Computed values

| Crystal | Space group | System | Theory | Result | experimental value |
|---|---|---|---|---|---|
| KI | Fm-3m | at 1 GPa | PBEsol | heat capacity at constant pressure at 300 K 51.00 J/(mol K); entropy at 298.15 K 101.56 J/(mol K) | KI (Fm-3m) at ambient pressure: heat capacity = 52.8 J/(mol K) (300 K), standard entropy = 106.3 J/(mol K) (298.15 K, evaluated compilation) |
| rock-salt potassium bromide (KBr) | Fm$\bar{3}$m, No. 225 | external pressure of 6 GPa | PBE | heat capacity at constant pressure at 300 K 48.96 J/(mol K); entropy at 298.15 K 82.66 J/(mol K) | KBr (Fm-3m) at ambient pressure: heat capacity = 52.3 J/(mol K) (298 K), standard entropy = 95.9 J/(mol K) (298.15 K, evaluated compilation) |
| rock-salt PbSe | Fm-3m | - | PBE | heat capacity at constant pressure at 300 K 52.68 J/(mol K); entropy at 298.15 K 106.16 J/(mol K) | heat capacity = 50.2 J/(mol K), standard entropy = 102.5 J/(mol K) (298.15 K, evaluated compilation) |
| trigonal AlInN$_{3}$Sc | P3m1, No. 156 | - | PBEsol | heat capacity at constant pressure at 300 K 117.30 J/(mol K); entropy at 298.15 K 104.04 J/(mol K); long-wavelength refractive index (mean over directions) 2.866; birefringence (extraordinary less ordinary index) -0.005 | - |
| rock-salt YBi | Fm-3m | - | PBEsol | heat capacity at constant pressure at 300 K 49.40 J/(mol K); entropy at 298.15 K 87.24 J/(mol K) | - |
| In | I4/mmm | at 4 GPa | PBEsol | heat capacity at constant pressure at 300 K 25.86 J/(mol K); entropy at 298.15 K 53.34 J/(mol K) | In (I4/mmm) at ambient pressure: heat capacity = 26.7 J/(mol K) (298.15 K, evaluated compilation); In (face-centered tetragonal, I4/mmm) at ambient pressure: standard entropy = 13.82 cal/(mol K) |
| tetragonal AlCu$_{2}$InTe$_{4}$ | I$\bar{4}$, No. 82 | - | PBEsol | heat capacity at constant pressure at 300 K 191.44 J/(mol K); entropy at 298.15 K 324.08 J/(mol K) | - |
| α-lithium gallium oxide (LiGaO2) | - | - | PBEsol | heat capacity at constant pressure at 300 K 78.84 J/(mol K); entropy at 298.15 K 65.92 J/(mol K); long-wavelength refractive index (mean over directions) 1.933; birefringence (extraordinary less ordinary index) -0.156 | LiGaO2 (Pna21): refractive index = 1.7477 (single crystal, at 500 nm, least principal value) |
| beta-mercuric sulfide (HgS) | - | - | PBEsol | heat capacity at constant pressure at 300 K 47.00 J/(mol K); entropy at 298.15 K 87.48 J/(mol K) | heat capacity = 48.8 J/(mol K) (sphalerite, 300 K), standard entropy = 19.9 cal/(mol K) (metacinnabar) |
| rock-salt RbCl | Fm-3m | at 0.5 GPa | PBE | heat capacity at constant pressure at 300 K 51.40 J/(mol K); entropy at 298.15 K 95.70 J/(mol K) | RbCl (Fm-3m) at ambient pressure: heat capacity = 50.6 J/(mol K) (283 K), standard entropy = 95.9 J/(mol K) (298 K) |
| LiYTe2 | R-3m | - | PBEsol | heat capacity at constant pressure at 300 K 99.32 J/(mol K); entropy at 298.15 K 162.00 J/(mol K); long-wavelength refractive index (mean over directions) 3.024 | - |
| trigonal MgSe$_{2}$Zn | P3m1, No. 156 | - | PBEsol | heat capacity at constant pressure at 300 K 93.52 J/(mol K); entropy at 298.15 K 141.12 J/(mol K); long-wavelength refractive index (mean over directions) 2.445 | - |
| rock-salt RbBr | Fm-3m | at 1.5 GPa | PBE | heat capacity at constant pressure at 300 K 50.84 J/(mol K); entropy at 298.15 K 104.08 J/(mol K) | RbBr (Fm-3m) at ambient pressure: heat capacity = 53.03 J/(mol K) (298 K), standard entropy = 25.88 cal/(mol K) (298 K) |
| rock-salt potassium fluoride (KF) | - | external pressure of 15 GPa | PBE | heat capacity at constant pressure at 300 K 44.98 J/(mol K); entropy at 298.15 K 52.84 J/(mol K) | KF (Fm-3m) at ambient pressure: heat capacity = 48.98 J/(mol K) (298.15 K), standard entropy = 66.6 J/(mol K) (298.15 K, evaluated compilation) |